Calculated properties

PBE+D3(BJ) run on CdI2-type MgI2 (P-3m1) finished: calculated band gap = 3.50 eV
r2SCAN run on VFe2Ru (P4mm) finished: maximum local moment m_max = 3.09 μ_B, μ_0M = 1.12 T, magnitude of the spin polarization at the Fermi level = 31 %, energy advantage of parallel spin alignment over the best alternative arrangement = 10 meV per magnetic atom
the learned potential PET-OMATPES, at its own relaxed structure and not DFT's run on Co2Be3Si (P63/mmc) finished: volume after relaxation with a machine learning potential = 8.98 Å³/atom, MLIP formation energy (MLIP-relaxed structures) = -0.209 eV per atom, ML-potential decomposition energy (negative if stable, all structures relaxed with the same potential) = 147 meV atom⁻¹
r2SCAN run on Hf3Fe2H8 (Cmmm) finished: ρ = 10.23 g/cm^3, signed distance to the hull of all other phases (positive above) = 76 meV atom⁻¹, cohesive energy of the solid = 3.95 eV per atom, density of states at the Fermi energy = 0.09 per eV per atom
PBE+D3(BJ) run on alpha-quartz silica (P3121), +2% equibiaxial strain in (0001), other strain components zero finished: effective mass of electrons = 0.51 m₀; vs observed: SiO2 (amorphous): electron mass 0.5 m_e (film, tunnelling effective mass, thermally grown thin oxide, Fowler-Nordheim tunnelling)
r2SCAN, of the electrons alone, at long wavelengths run on Cs3Lu3Hf2S10 (Cm) finished: birefringence Δn = 0.385, optical refractive index = 2.177
r2SCAN run on ordered Cs0.5K0.5FeS2 (Cmc21) finished: formation energy = -1.06 eV per atom
HSE06 run on Cu2CoAlO4 (P-3m1) finished: calculated minimum direct band gap = 3.31 eV
MS2 run on half-Heusler LiMgAs finished: harmonic mean of the directional hole effective masses = 0.335 m₀
PBEsol run on ordered CuBr0.75Cl0.25 (P-43m) finished: formation energy = -0.35 eV per atom
AM05 run on wurtzite zinc sulfide (P63mc), uniaxial strain ε = +1% along [0001] finished: calculated smallest direct gap = 2.185 eV; vs observed: unstrained ZnS (2H, P63mc): band gap 3.91 eV (2 K, gap at Gamma)
PBEsol with the coupling to phonons run on Cu3Au-type TiIr3 finished: linear specific heat coefficient = 9.78 mJ/(mol K²)
HSE06 with spin-orbit coupling run on LaBiO2Te (I4mm) finished: fraction of the CBM spin texture along a single axis (HSE06) = 50 %, CB-edge spin splitting Δ_c from HSE06 = 17 meV, HSE06 band-gap energy (SOC included) = 1.03 eV, HSE06 spin splitting at the valence band maximum = 0.000 meV, HSE06 Rashba coefficient α_R at the CBM = 0.68 eV Å, Rashba spin-orbit coupling parameter at the top of the valence band in HSE06 = 0.00 eV Å
r2SCAN run on CaO2 (calcium peroxide) (C2/c) (remark: without LO-TO splitting) finished: highest-frequency Γ mode without LO–TO splitting = 892 cm^-1
r2SCAN run on Na2Ca2(O2)3 (I213) finished: volume per atom = 17.1 Å³/atom
r2SCAN run on CsBF4 (F-43m) finished: formation energy = -3.24 eV per atom; vs observed: CsBF4 (Pnma): formation enthalpy -1887.8 kJ/mol (298 K)
BLYP run on ilmenite CdTiO3 (R-3) finished: calculated smallest direct gap = 3.202 eV; vs observed: CdTiO3 (R-3): band gap 4.0 eV (film, 151.04 nm, UV-Vis transmission)
r2SCAN, from the optical spectrum run on Na2BaPt (Cmcm) finished: plasma frequency of the Drude term = 3.27 eV
r2SCAN run on BaZr(AsO4)2 (P-3m1) finished: ρ = 4.28 g/cm^3, signed distance to the hull of all other phases (positive above) = 20 meV atom⁻¹, cohesive energy of the solid = 5.39 eV per atom
r2SCAN+rVV10 run on chalcopyrite AgAlSe2 (I-42d) finished: formation energy = -0.71 eV per atom
r2SCAN run on Al3BC (P63/mmc) finished: ρ = 2.80 g/cm^3, signed distance to the hull of all other phases (positive above) = 167 meV atom⁻¹, cohesive energy of the solid = 4.95 eV per atom, density of states at the Fermi energy = 0.11 per eV per atom
r2SCAN+rVV10 run on Co2B (I4/mcm) finished: maximum local moment m_max = 1.42 μ_B, μ_0M = 1.21 T, magnitude of the spin polarization at the Fermi level = 48 %; vs observed: ordered moment 0.8 μB (tetragonal CuAl2-type, for Co), saturation moment per atom 0.507 μB (Al2Cu type, bulk magnetic measurements)
PBE run on Mn2Hf3Ta2O13 (C2/m) finished: ρ = 7.28 g/cm^3, cohesive energy of the solid = 6.98 eV per atom
PBEsol, quasi-harmonic to first order run on Ti2CH (R-3m) finished: average linear thermal expansion coefficient at room temperature (PBEsol) = 5.3 10⁻⁶/K, linear thermal expansivity α averaged from 300 K to 1000 K using the PBEsol functional = 7.6 10⁻⁶/K, thermodynamic Gruneisen parameter γ_th from PBEsol at room temperature = 1.02